Computed values

Ba2Pd6BP (space group R-3m) / DFT (r2SCAN) / nearest neighbours (Pd–B): 2.16 Å / nearest neighbours (Pd–P): 2.51 Å / nearest neighbours (Ba–Pd): 3.21 Å
holmium pentaphosphide (space group P21/m) / r2SCAN with spin–orbit coupling (remark: The undoped crystal's own electrons and holes change the coefficient by 10 μV/K or more up to 10¹⁹ per cm³ at 600 K and up to 10²⁰ at 900 K, and the second set's often at heavier doping and lower temperature too. Those values, of which some even have their sign reversed, hang on the gap, and on giving electrons and holes the same relaxation time. r2SCAN usually makes a gap too narrow. In the DFT code and without spin-orbit coupling, HSE06 gives these bands a gap of 0.67 eV) / undoped conductivity over relaxation time (best conducting, 300 K): 0.0053 ×10¹⁸ per Ω m s / undoped conductivity over relaxation time (best conducting, 600 K): 0.28 ×10¹⁸ per Ω m s / undoped conductivity over relaxation time (best conducting, 900 K): 1.4 ×10¹⁸ per Ω m s / undoped conductivity over relaxation time (second, 300 K): 0.0036 ×10¹⁸ per Ω m s / undoped conductivity over relaxation time (second, 600 K): 0.18 ×10¹⁸ per Ω m s / undoped conductivity over relaxation time (second, 900 K): 0.84 ×10¹⁸ per Ω m s
Hf-Fe-In compound Hf4Fe2In5 (space group P2/m) / DFT (r2SCAN) / resistivity times mean free path along worst axis: 39.9 ×10⁻¹⁶ Ω m² / spin polarisation of current: 20 %
mercury indium neptunium bromide (HgIn2NpBr6) (space group R3) / r2SCAN+U / mean Bader basin volume (Hg): 48.0 Å³ / mean Bader basin volume (In): 32.3 Å³ / mean Bader basin volume (Np): 19.6 Å³ / mean Bader basin volume (Br): 41.2 Å³
Ti3Ga2Sn (space group Cmmm) / DFT (r2SCAN) / states at the Fermi level: 0.50 per eV per atom
Sr-Ag-Au-In compound Sr2AgAu3In4 (space group P-4m2) / DFT (r2SCAN) / volume: 25.0 Å³ per atom
Li-Mg-Sn compound LiMgSn (space group F-43m) / r2SCAN+rVV10 / energy of formation: -0.20 eV per atom
Y-Rh-Au compound Y3RhAu (space group P-1) / DFT (r2SCAN) / electrons per atom (filled shells, Y 4d): 2.0 / band centre from the Fermi level (filled shells, Y 4d): -1.96 eV / electrons per atom (filled shells, Rh 4d): 8.4 / band centre from the Fermi level (filled shells, Rh 4d): -2.76 eV / electrons per atom (filled shells, Au 5d): 9.6 / band centre from the Fermi level (filled shells, Au 5d): -5.02 eV
SrSeO3 (space group Pnma) / r2SCAN shifted to the HSE06 gap / refractive index at 589 nm (along a): 1.82 / refractive index at 589 nm (along b): 1.89 / refractive index at 589 nm (along c): 1.88
BaCuB2O5 (space group C2) / DFT-PBE / spin moment of Cu: 0.59 μB
Ca2Zn5Ga (space group Cmcm) / DFT (r2SCAN) / reflectance (450 nm): 58 % / reflectance (550 nm): 68 % / reflectance (633 nm): 70 % / reflectance (650 nm): 71 %
Sr2Pt3Si5 (space group Ibam) / DFT (r2SCAN) / resistivity times mean free path along worst axis: 30.4 ×10⁻¹⁶ Ω m²
palladium (space group R-3m) / PET-MAD-S 1.6 (machine-learned potential) / volume: 15.0 Å³ per atom [measured: Pd (Fm-3m): volume = 14.71 Å³/atom (diffraction)]
Tb(HCO2)3 (space group R3m) / DFT (r2SCAN) / mean phonon frequency (Tb): 131 cm-1 / mean phonon frequency (H): 1680 cm-1 / mean phonon frequency (C): 920 cm-1 / mean phonon frequency (O): 496 cm-1
CoIrZn6 (space group Pmm2) / DFT (r2SCAN) / log moment slope with log volume: 2.18 / hydrostatic bulk modulus: 133 GPa
amorphous 11.7Bi2O3·11.2SiO2·77.1TeO2 / r2SCAN+rVV10 (remark: a learned potential made the glass) / density: 5.93 g/cm³